DFT results

Calculations on YNiRh2Si2 in Imma with r2SCAN yield a formation energy relative to the convex hull of 11 meV per atom, an atomisation energy per atom of 5.84 eV/atom, an electronic density of states at the Fermi level N(E_F) of 0.33 per eV per atom, a bare Sommerfeld coefficient of 4.62 mJ/(mol K²) and a ρ_calc of 7.57 g cm⁻³. Calculations on Ac3Zn2Si4 in C2/m (element: Zn) with PBEsol, harmonic yield a ratio of upper to lower edge frequency of the lowest phonon band gap (PBEsol, 1 if no gap) of 1.1, a PBEsol zero-point energy of 32.7 meV per atom, a phonon entropy at 298 K calculated with the PBEsol functional of 306.9 J/(mol K), a Zn-projected mean phonon frequency from PBEsol of 149 cm-1, an average force constant of the Zn atoms from DFT-PBEsol of 104 N/m and a Zn RMS thermal displacement per Cartesian direction at 0 K from PBEsol of 0.0451 Å. With r2SCAN, we obtain for cubic SnSc7 in #225 a formation energy relative to the convex hull of 96 meV per atom, an atomisation energy per atom of 4.09 eV/atom, an electronic density of states at the Fermi level N(E_F) of 0.71 per eV per atom, a bare Sommerfeld coefficient of 13.36 mJ/(mol K²), a ρ_calc of 3.73 g cm⁻³ and a spin-orbit-corrected formation energy per atom of -0.159 eV/atom. With r2SCAN, we obtain for PMCA SnZnCu2S4 a constant-volume heat capacity at 50 K of 56.0 J/(mol K), a constant-volume heat capacity at 100 K of 110.4 J/(mol K), a constant-volume heat capacity at 200 K of 164.8 J/(mol K), a constant-volume heat capacity at 298 K of 181.6 J/(mol K), a constant-volume heat capacity at 600 K of 195.2 J/(mol K) and a constant-volume heat capacity at 1000 K of 197.6 J/(mol K). Experimentally, SnZnCu2S4 (I-4) has a heat capacity of 190 J/(mol K) (polycrystal, 295 K, relaxation calorimetry). Calculations on Co3Ir2 in R-3m with r2SCAN yield a formation energy relative to the convex hull of 58 meV per atom, an atomisation energy per atom of 5.63 eV/atom, an electronic density of states at the Fermi level N(E_F) of 1.00 per eV per atom, a bare Sommerfeld coefficient of 11.75 mJ/(mol K²), a ρ_calc of 14.83 g cm⁻³ and a spin-orbit-corrected formation energy per atom of 0.051 eV/atom. With r2SCAN+rVV10, we obtain for AuIn2Te in Pmn21 a formation energy relative to the convex hull of 107 meV per atom, an atomisation energy per atom of 3.15 eV/atom, an electronic density of states at the Fermi level N(E_F) of 0.18 per eV per atom, a bare Sommerfeld coefficient of 1.68 mJ/(mol K²), a ρ_calc of 8.47 g cm⁻³ and a spin-orbit-corrected formation energy per atom of -0.243 eV/atom. Calculations on monoclinic Zn3Nb4Ti2C3 in #15 with r2SCAN yield a formation energy relative to the convex hull of 91 meV per atom, an atomisation energy per atom of 5.70 eV/atom, an electronic density of states at the Fermi level N(E_F) of 0.56 per eV per atom, a bare Sommerfeld coefficient of 15.7 mJ/(mol K²) and a ρ_calc of 6.82 g cm⁻³. With r2SCAN, we obtain for PdAg2F in P4/mmm a formation energy relative to the convex hull of 41 meV per atom, an atomisation energy per atom of 3.27 eV/atom, an electronic density of states at the Fermi level N(E_F) of 0.22 per eV per atom, a bare Sommerfeld coefficient of 2.08 mJ/(mol K²) and a ρ_calc of 9.71 g cm⁻³. Calculations on Ba2HfNbO6 in Fm-3m (+1% biaxial strain in the (111) plane) with PBEsol+DMFT yield a γ of 11.48 mJ/(mol K²). Calculations on Mn4P6N12S in I-43m with r2SCAN yield a 50 K vibrational entropy of 14 J/(mol K), a 100 K vibrational entropy of 64 J/(mol K), a 200 K vibrational entropy of 193 J/(mol K), a 298 K vibrational entropy of 313 J/(mol K), a 600 K vibrational entropy of 607 J/(mol K) and a 1000 K vibrational entropy of 869 J/(mol K). With r2SCAN, we obtain for Sr2Ni4BiSb3 in P-4m2 a formation energy relative to the convex hull of 34 meV per atom, an atomisation energy per atom of 3.72 eV/atom, an electronic density of states at the Fermi level N(E_F) of 0.55 per eV per atom, a bare Sommerfeld coefficient of 13.0 mJ/(mol K²), a ρ_calc of 7.72 g cm⁻³ and a spin-orbit-corrected formation energy per atom of -0.493 eV/atom. Calculations on HfRuRhAl in F-43m with PET-OMAD-S (machine-learned potential) yield a frequency of the lowest Γ-point optical mode (negative values denote imaginary frequencies) of 180.6 cm-1, an orientation-averaged linear thermal expansion coefficient α_L(300 K) of 7.268 ppm/°C, a thermodynamic Grüneisen parameter γ_th at room temperature of 1.706, an isobaric heat capacity C_p at room temperature of 93.04 J/(mol K) and an entropy at 298.15 K of 115.08 J/(mol K). With r2SCAN, we obtain for hexagonal Nb3C2P in #194 a formation energy relative to the convex hull of 55 meV per atom, an atomisation energy per atom of 7.08 eV/atom, an electronic density of states at the Fermi level N(E_F) of 0.50 per eV per atom, a bare Sommerfeld coefficient of 7.02 mJ/(mol K²) and a ρ_calc of 7.24 g cm⁻³. With PBEsol+DMFT, we obtain for monoclinic Al3V2 in #12 a γ of 5.530 mJ/(mol K²). With r2SCAN, harmonic, we obtain for ScC in Pmmn a r2SCAN first phonon gap ω_top/ω_bottom (no gap = 1) of 1.4, a zero-point energy (ZPE) calculated with r2SCAN of 70.2 meV per atom and a vibrational entropy S_vib at 298 K (r2SCAN) of 32.6 J/(mol K). Calculations on orthorhombic RhY2Si in #38 with r2SCAN yield a formation energy relative to the convex hull of 31 meV per atom, an atomisation energy per atom of 5.48 eV/atom, an electronic density of states at the Fermi level N(E_F) of 0.59 per eV per atom, a bare Sommerfeld coefficient of 5.56 mJ/(mol K²) and a ρ_calc of 5.85 g cm⁻³. Calculations on hexagonal Mn3Hf3Ge2Si in #189 with r2SCAN yield a formation energy relative to the convex hull of 0.0 meV per atom, an atomisation energy per atom of 5.25 eV/atom, an electronic density of states at the Fermi level N(E_F) of 0.36 per eV per atom, a bare Sommerfeld coefficient of 7.56 mJ/(mol K²), a ρ_calc of 9.96 g cm⁻³ and a spin-orbit-corrected formation energy per atom of -0.676 eV/atom. With r2SCAN+rVV10, we obtain for CdInSbTe in R3m a 50 K vibrational entropy of 38.8 J/(mol K), a 100 K vibrational entropy of 84.0 J/(mol K), a 200 K vibrational entropy of 144.8 J/(mol K), a 298 K vibrational entropy of 183.2 J/(mol K), a 600 K vibrational entropy of 251.6 J/(mol K) and a 1000 K vibrational entropy of 302.4 J/(mol K). With PBEsol, we obtain for cubic GaNiPdTi in #216 a frequency of the lowest Γ-point optical mode (negative values denote imaginary frequencies) of 89.85 cm-1, an orientation-averaged linear thermal expansion coefficient α_L(300 K) of 13.62 ppm/°C, a thermodynamic Grüneisen parameter γ_th at room temperature of 2.478, an isobaric heat capacity C_p at room temperature of 99.92 J/(mol K) and an entropy at 298.15 K of 150.04 J/(mol K). With r2SCAN, we obtain for monoclinic RuPS in #14 a constant-volume heat capacity at 50 K of 4.2 J/(mol K), a constant-volume heat capacity at 100 K of 21.6 J/(mol K), a constant-volume heat capacity at 200 K of 50.1 J/(mol K), a constant-volume heat capacity at 298 K of 61.8 J/(mol K), a constant-volume heat capacity at 600 K of 71.1 J/(mol K) and a constant-volume heat capacity at 1000 K of 73.5 J/(mol K). Calculations on Cu3Al in P4/mmm with r2SCAN yield a formation energy relative to the convex hull of 52 meV per atom, an atomisation energy per atom of 3.97 eV/atom, an electronic density of states at the Fermi level N(E_F) of 0.27 per eV per atom, a bare Sommerfeld coefficient of 2.52 mJ/(mol K²) and a ρ_calc of 7.45 g cm⁻³. With PBEsol+DMFT, we obtain for cubic MoW2Nb in #225 a γ of 4.792 mJ/(mol K²). With r2SCAN, we obtain for CaIr3B2 in P6/mmm a formation energy relative to the convex hull of 10 meV per atom, an atomisation energy per atom of 6.62 eV/atom, an electronic density of states at the Fermi level N(E_F) of 0.16 per eV per atom, a bare Sommerfeld coefficient of 2.28 mJ/(mol K²), a ρ_calc of 13.32 g cm⁻³ and a spin-orbit-corrected formation energy per atom of -0.632 eV/atom. Calculations on trigonal AgPdBa6 in #163 with r2SCAN yield a formation energy relative to the convex hull of 14 meV per atom, an atomisation energy per atom of 2.63 eV/atom, an electronic density of states at the Fermi level N(E_F) of 0.71 per eV per atom, a bare Sommerfeld coefficient of 13.44 mJ/(mol K²) and a ρ_calc of 4.02 g cm⁻³.